| compound | space group | case | functional | remark | result | measured |
|---|---|---|---|---|---|---|
| Hf1 Pt3 | Pmmn | - | r2SCAN with the coupling to phonons | - | electronic specific heat coefficient γ calculated with r2SCAN 3.14 mJ/(mol K²) | - |
| CaCuAuSi2 | I-4m2 | - | r2SCAN meta-GGA | - | Fermi-level DOS including spin-orbit effects 0.27 per eV per atom | - |
| Pm-3m Ti3InN(111) on Fm-3m CaF2(111) | - | - | r2SCAN+rVV10 | - | shortest distance across the interface 2.10 Å; interface dipole 2.02 eV | - |
| Ir1 Ti5 | P4/mmm | - | AM05 | - | mean atomic volume 15.9 Å³/atom | - |
| MgCo6SbAs3 | P-6m2 | - | r2SCAN meta-GGA | - | average atomic basin volume of magnesium from Bader analysis 5.9 Å³; average atomic basin volume of cobalt from Bader analysis 12.2 Å³; average atomic basin volume of antimony from Bader analysis 17.4 Å³; average atomic basin volume of arsenic from Bader analysis 18.4 Å³ | - |
| tetragonal MoO2(100)/tetragonal Sr3SiO5(110) interface | - | - | r2SCAN+rVV10 with HSE06 band edges | this method failed a lab check: a barrier's change between two metals on one substrate | n-type Schottky barrier height 3.25 eV; p-type Schottky barrier height 2.36 eV | - |
| C4 Lu1 Mn4 | I4/m | (100)-oriented surface | r2SCAN meta-GGA | - | work function Φ 3.09 eV | - |
| Al1 Co1 La1 | C2/m | - | MACE-MPA-0 (machine-learned potential) | - | heat of formation -0.43 eV/atom | - |
| Ce2 K2 Np1 S6 | C2/m | - | r2SCAN+rVV10 | - | valence-band effective DOS at 300 K 8.4e+20 per cm³; splitting between the top valence band and the next same-spin band 0.00 eV; splitting between the highest spin-up and highest spin-down valence states 1.96 eV | - |
| non-crystalline Zr0.5Hf0.3La0.2OxNy (N/(N+O) = 0.15) | - | - | r2SCAN+rVV10 | a learned potential made the glass | glass-limit thermal conductivity at 300 K from Cahill's formula 0.93 W/m·K; Cahill-Pohl lower limit to the thermal conductivity at high T 1.0 W/m·K; longitudinal sound velocity 5.21 km s⁻¹; shear sound velocity 2.69 km s⁻¹ | - |
| non-crystalline Ge5Sb39Se56 | - | - | r2SCAN meta-GGA | a learned potential made the glass | static dielectric constant 27.163 | - |
| ordered Zr0.5Ti0.5O2 | C2/m | - | r2SCAN meta-GGA | - | modulus of elasticity in shear 49.8 GPa; Young modulus 136 GPa; Poisson's ratio 0.37; ρ 4.22 g cm⁻³; bulk modulus 174 GPa; A^U 1.2 | Zr0.5Ti0.5O2 (alloy, Pbcn): Young's modulus = 161 GPa (impulse excitation on ceramics of several porosities); Zr0.5Ti0.5O2 (columbite-type (alpha-PbO2), disordered cations, Pbcn): bulk modulus = 144 GPa (ceramic, 300 K, high-pressure x-ray diffraction); Zr0.5Ti0.5O2 (orthorhombic, Pbcn): density = 5.15 g/cm³ (theoretical density from unit cell) |